Calculated properties

Formula & Space group & System & Method & Result & lab value \\
\hline
LuOF & Fddd & - & r²SCAN & calculated density 9.27 g cm⁻³; decomposition energy ΔE$_{d}$ (compound minus competing phases) 52 meV/atom; cohesive energy 6.78 eV atom⁻¹ & - \\
triclinic Bi$_{3}$CsF$_{11}$Na & P1 & - & GGA-PBE & magnetic moment per atom 0.00 μB per atom & - \\
monoclinic HNaO$_{3}$Si & P2$_{1}$ & - & r²SCAN+rVV10 & magnetic moment per atom 0.00 μB per atom & - \\
B1 SSr & - & (111) biaxial strain, ε$_{∥}$ = +4.5%, ε$_{⊥}$ = 0 & GGA-PBEsol & lowest optical-branch frequency at the BZ center (negative for an imaginary mode) 147.1 1/cm; average high-frequency dielectric constant 4.683; n$_{∞}$ (orientational average) 2.164; birefringence (n$_{e}$ − n$_{o}$) -0.018 & unstrained SSr (Fm-3m): refractive index 2.107 (at 589 nm, tabulated sodium D-line value); unstrained SSr (rock-salt, Fm-3m): electronic permittivity 4.4 \\